PBEsol predicts that Be3Se4Zn (P-43m, #215) has a V/N of 18 Å³ per atom.
r²SCAN+rVV10 predicts that SrCaF4 (Cmc21) has a V/N of 16 Å³ per atom.
r²SCAN+rVV10 predicts that NiPtTa4 (P4/mcc, #124) has a V/N of 16 Å³ per atom.
LDA gives MnCo2Ge (Fm-3m) (+3% biaxial strain in the (001) plane) a V/N of 11 Å³ per atom.
PBEsol predicts that Ge3LaV (P6_3/mmc, #194) has a V/N of 19 Å³ per atom.
PBEsol predicts that AsAu2Cs4P (Amm2, #38) (-0.8% uniaxial strain along [100]) has a V/N of 34 Å³ per atom.
BEEF-vdW predicts that BN (F-43m) has a V/N of 6 Å³ per atom. When BN (F-43m) is measured, the volume is 5.91 Å³/atom (diffraction).
r2SCAN gives Al2Au2S3Te (C2, #5) (remark: doubtful: two programs disagree under PBEsol) a V/N of 23 Å³ per atom.
r²SCAN+rVV10 predicts that Cl5NaPb2 (Cmcm, #63) has a V/N of 33 Å³ per atom.
MACE-MPA-0 (machine-learned potential) predicts that BiNaO6SrTi (F-43m, #216) has a V/N of 13 Å³ per atom.
r2SCAN predicts that B6Ba2O12Pb (R-3, #148) has a V/N of 13 Å³ per atom.
HSE06 gives Hg4Mg2SSe4Te (C2/m, #12) a V/N of 23 Å³ per atom.
MACE-MPA-0 (machine-learned potential) gives AsHfO6Sr2 (P2_1/c, #14) a V/N of 13 Å³ per atom.
r2SCAN gives CsIn2 (Imma, #74) a V/N of 37 Å³ per atom.
r²SCAN+rVV10 predicts that KLi2NbSe4 (I-42m, #121) has a V/N of 27 Å³ per atom.
HSE06+D3 gives molybdenum diselenide (P-6m2, #187) (at 0.5 GPa) a V/N of 22 Å³ per atom.
r2SCAN gives CuSnTi (P6_3/mmc, #194) a V/N of 17 Å³ per atom.
PBEsol predicts that As2Nb3P2Ta (C2, #5) has a V/N of 16 Å³ per atom.
r²SCAN+rVV10 gives Cs4Te4Zr (P4_2/nmc, #137) a V/N of 51 Å³ per atom.
r2SCAN gives neodymium orthoborate (R-3c, #167) a V/N of 13 Å³ per atom. Measurements on NdBO3 (P-1) find a volume of 12.10 Å³/atom (293 K, diffraction).
r2SCAN predicts that IrPdSi2 (Pmc21) has a V/N of 15 Å³ per atom.
r2SCAN predicts that Mg2PbSe4 (I-42m, #121) has a V/N of 29 Å³ per atom.
HSE06 gives SrIn2SnO6 (R-3) (+0.5% biaxial strain in the (0001) plane) a V/N of 16 Å³ per atom.
r2SCAN predicts that SrLa2In6 (P6/mmm) has a V/N of 29 Å³ per atom.